Simulation summary

When Sm4GaSbS9 (Aea2) is measured, the volume is 22.52 Å³/atom (293 K, diffraction).
Q: What does AM05 give for Sm4GaSbS9 (Aea2, #41)?
A: The volume per atom is 22.3 Å^3/atom.

Q: What does r²SCAN+rVV10 with HSE06 band edges give for the NiGe(011) [Pnma]/HfO2(10-1) [P2_1/c] interface (remark: this method failed a lab check: a barrier's change between two metals on one substrate)?
A: The n-type Schottky barrier height is 2.00 eV and the p-type Schottky barrier height is 3.66 eV.

Q: What does r²SCAN give for RhSb2O6 (P4_2/mnm, #136)?
A: The volume per atom is 11.9 Å^3/atom.

Q: What does r²SCAN give for GaP3O9 (gallium metaphosphate) (P2_1/c, #14)?
A: The elastic modulus c11 is 140 GPa, the elastic modulus c12 is 28.9 GPa, the elastic modulus c13 is 35.3 GPa, the elastic modulus c22 is 96.7 GPa, the elastic modulus c23 is 24.3 GPa and the elastic modulus c33 is 114 GPa.

Task: estimate the r²SCAN+rVV10 result for Ag2MgP2S6 (C2/c, #15).
Answer: ΔHf -0.57 eV atom⁻¹

Q: What does r²SCAN+U give for Ca3ZnCoO6 (C2/c, #15)?
A: The E above hull is 3 meV per atom and the density is 4.53 g/cm^3.

Task: estimate the PBEsol + spin-orbit coupling result for HfPdGa (P-62c, #190).
Answer: vF,rms 0.23 ×10⁶ m/s, logarithmic average phonon frequency ω_log 9.3 meV, λ-weighted rms phonon frequency √⟨ω²⟩ 12 meV, electron-phonon coupling constant λ times mean square phonon energy 76 meV², phonon energy at 50% of the integrated e-ph coupling strength λ 10 meV and highest phonon energy ħω_max 30 meV

Task: estimate the r²SCAN result for Sr2RuGa (R3m, #160) (-0.75% biaxial strain in the (0001) plane).
Answer: (0001) out-of-plane strain 0.593 %

Task: estimate the r²SCAN+rVV10 result for CaIn2P2(0001) [P6_3/mmc]/CrCl3(0001) [R-3].
Answer: work of separation per unit area 0.67 J/m² and shortest nearest-neighbour distance across the interface 2.62 angstrom

Task: estimate the r²SCAN result for La8RuRhPt2 (P2/m, #10).
Answer: lanthanum 5d density of states at the Fermi energy per eV per lanthanum atom 0.86, lanthanum 4f density of states at the Fermi energy per eV per lanthanum atom 0.080, ruthenium 4d density of states at the Fermi energy per eV per ruthenium atom 0.14, rhodium 4d density of states at the Fermi energy per eV per rhodium atom 0.11 and platinum 5d density of states at the Fermi energy per eV per platinum atom 0.090

Task: estimate the LDA result for LaYP2 (P4/mmm, #123).
Answer: volume per atom 23.9 Å^3/atom

Task: estimate the HSE06 + spin-orbit coupling result for valence-band holes in Ba3Ta2S8 (P2/m, #10).
Answer: maximum PF/τ at 300 K 3.8 ×10¹⁰ W/(m K² s), maximum PF/τ at 600 K 7.6 ×10¹⁰ W/(m K² s) and maximum PF/τ at 900 K 12 ×10¹⁰ W/(m K² s)

Task: estimate the r²SCAN result for SrLa2ZrO6 (R3, #146).
Answer: Frohlich constant for electrons 2.43, polaron binding energy E_pol (electron) 169 meV, electron polaron effective mass 1.3 m_e, Fröhlich polaron coupling constant for holes 4.68, hole polaron binding energy 334 meV and mean energy of the longitudinal polar phonons 67 meV

When UAs (Fm-3m) is measured, the formation enthalpy is -234.3 kJ/mol (298.15 K, National Bureau of Standards selected thermochemical value).
Q: What does r²SCAN give for UAs (uranium arsenide) (Pm-3m, #221)?
A: The ΔHf is -0.94 eV atom⁻¹.

Task: estimate the HSE06 + spin-orbit coupling result for electrons in the conduction band of Nb2Co2InSb (I-42d, #122).
Answer: Seebeck coefficient (1e+18 cm⁻³ doping, 900 K) -364 uV/K, Seebeck coefficient (1e+19 cm⁻³ doping, 900 K) -523 uV/K, Seebeck coefficient (1e+20 cm⁻³ doping, 900 K) -334 uV/K and Seebeck coefficient (1e+21 cm⁻³ doping, 900 K) -155 uV/K

Task: estimate the r²SCAN+rVV10 result for Na2TlGaSe4 (I-42m, #121).
Answer: E above hull 19 meV per atom, E_coh 3.14 eV atom⁻¹, density 5.47 g/cm^3 and heat of formation with spin-orbit effects included -0.827 eV atom⁻¹